Task: estimate the HSE06 hybrid DFT result for C₂₆H₁₀F₂N₄Se₂ [P-1].
Answer: calculated band-gap energy 0.81 eV

Task: estimate the PET-OMat-S (machine-learned potential) result for magnesium orthostannate [C2/m] (+1.5% axial strain along [100] at fixed cross-section).
Answer: E_strained − E_unstrained 1.429 meV/atom and axial stress under uniaxial loading (tensile positive) 2.491 GPa

Task: estimate the DFT (PBEsol) result for B19 VPt [Pmma] (2.5 GPa).
Answer: V/N 13.7 Å3/atom
When VPt (P4/mmm) at ambient pressure is measured, the volume is 14.08 Å³/atom (diffraction).

Q: What does r2SCAN meta-GGA give for Bi₂Cu₂ZrO₄Se₂ [I4/mmm]?
A: The electron eff. mass (ab plane) is 0.18 m_e and the me* along c is 0.51 m_e.

Q: What does r2SCAN meta-GGA give for AcInBiSb (11-1) [P2₁/m] (remark: perhaps lowered by a distortion)?
A: The surface energy per unit area is 0.57 J m⁻².

Q: What does B3LYP give for PbCd₃Se₃Te [Pmm2]?
A: The calculated min. direct gap is 2.714 eV.

Task: estimate the r2SCAN meta-GGA result for La₃Ni₂Si₃ [Cmcm].
Answer: Bader partial charge averaged over La sites 1.45 e, Bader partial charge averaged over Ni sites -0.69 e and Bader partial charge averaged over Si sites -0.98 e

Q: What does r2SCAN meta-GGA give for Co substituting for Ni (site 2 of 3) in Y2Ni4ZnAs3 [C222] (1 in 12)?
A: The density of electronic states g(E) within roughly 0.4 eV on either side of the Fermi level is 0.500 states/eV per atom, the spin polarization near the Fermi level is -10.54 % and the max. atomic spin moment ms is 1.430 Bohr magnetons.

Q: What does r2SCAN+U give for Sr2MnHfO6 [I4/m] (at 600 K)?
A: The cubic anharmonic force as a percentage of the harmonic force at classical thermal displacements is 17, the 4ph percentage of the scattering rate of heat-carrying modes is 24 and the percentage of κ_lat carried by phonon coherences is 29.

Q: What does DFT-LDA give for As₂SO₂ [C2] (+1.5% isotropic strain within the (001) plane)?
A: The calculated min. direct gap is 2.835 eV.

Q: What does r2SCAN meta-GGA give for MgCdPu₂O₈ [Cmmm]?
A: The phonon cutoff frequency is 769 cm^-1, the highest long-wavelength LO phonon frequency ωLO is 768 cm^-1, the centroid of the phonon DOS is 314 cm^-1, the TD derived from the average phonon frequency is 603 K, the largest phonon DOS gap is 0 cm^-1 and the vibrational zero-point energy is 58.5 meV/atom.

Q: What does r2SCAN meta-GGA give for LiCeBe₂H₈ [P-3]?
A: The electron eff. mass (ab plane) is 34 m_e.